Q: What does HSE06 give for Ba2B3S6F (P-6c2)?
A: The energy of formation is -1.4 eV per atom.

Task: estimate the r2SCAN+rVV10 result for BiSnRb3H2 (R3m, #160).
Answer: energy of formation -0.3 eV per atom

Task: estimate the r2SCAN+rVV10 result for MnNH3S (P-1, #2).
Answer: energy of formation -0.6 eV per atom

Q: What does r2SCAN give for EuGe2-type CaSi2 (P-3m1)?
A: The energy of formation is -0.4 eV per atom.
As measured, CaSi2 (C12, R-3m) has a formation enthalpy of -151 kJ/mol (298 K).

Task: estimate the PET-OMAD-S (machine-learned potential) result for FeB-type TiSi.
Answer: energy of formation -0.9 eV per atom
Experimentally, TiSi (Pnma) has a formation enthalpy of -164.6 kJ/mol, or -0.853 eV/atom (298 K).

Task: estimate the r2SCAN+D4 result for SiPH6I (R3m, #160).
Answer: energy of formation -0.1 eV per atom

Q: What does r2SCAN+rVV10 give for YPtZn (Pnma)?
A: The energy of formation is -1.0 eV per atom.

Q: What does PBEsol give for HgAuNa4 (I422, #97)?
A: The energy of formation is -0.2 eV per atom.

Q: What does r2SCAN give for Pt7Lu4As6 (Im-3m, #229)?
A: The energy of formation is -0.8 eV per atom.

Task: estimate the r2SCAN result for SnCsBr3 (P-1, #2).
Answer: energy of formation -1.4 eV per atom

Task: estimate the r2SCAN result for RaSrHf2O6 (Cmmm).
Answer: energy of formation -3.6 eV per atom

Q: What does PBE give for cubic PbCsF3?
A: The energy of formation is -2.5 eV per atom.

Q: What does PBE give for BeSiN2 (Pmc21)?
A: The energy of formation is -1.2 eV per atom.

Q: What does r2SCAN give for Ir3Pa2Sr (Cmcm, #63)?
A: The energy of formation is -0.8 eV per atom.

Q: What does r2SCAN+rVV10 give for K3SbSeS3 (R3c, #161)?
A: The energy of formation is -1.1 eV per atom.

Task: estimate the r2SCAN result for Heusler ScPd2Al (Fm-3m) (remark: doubtful: it includes the strain energy of another functional's geometry).
Answer: energy of formation -1.0 eV per atom

Task: estimate the PET-MAD-S 1.6 (machine-learned potential) result for TaSiGe2 (R-3m, #166) (remark: doubtful: it relaxed to a cell whose proportions differ from the given one's by over 8%).
Answer: energy of formation 0.3 eV per atom

Task: estimate the r2SCAN+U result for ZnVBrCl3 (Pmc21).
Answer: energy of formation -1.3 eV per atom

Q: What does r2SCAN give for gamma-AlTi?
A: The energy of formation is -0.5 eV per atom.
Experiment gives AlTi (P4/mmm) a formation enthalpy of -72.7 kJ/mol, or -0.377 eV per atom.

Q: What does r2SCAN+U give for spinel Rh2CoO4?
A: The energy of formation is -1.1 eV per atom.

Task: estimate the r2SCAN result for Tl2Te2Se (Pnma, #62).
Answer: energy of formation -0.3 eV per atom

Q: What does r2SCAN+U+rVV10 give for rock-salt MnO (Fm-3m)?
A: The energy of formation is -2.0 eV per atom.
Experimentally, it has a formation enthalpy of -92 kcal/mol (manganosite, 298 K).

Task: estimate the r2SCAN result for NaLiTa2O6 (Immm).
Answer: energy of formation -2.9 eV per atom

Q: What does PBEsol give for Nb3MoN4 (P-6m2)?
A: The energy of formation is -1.1 eV per atom.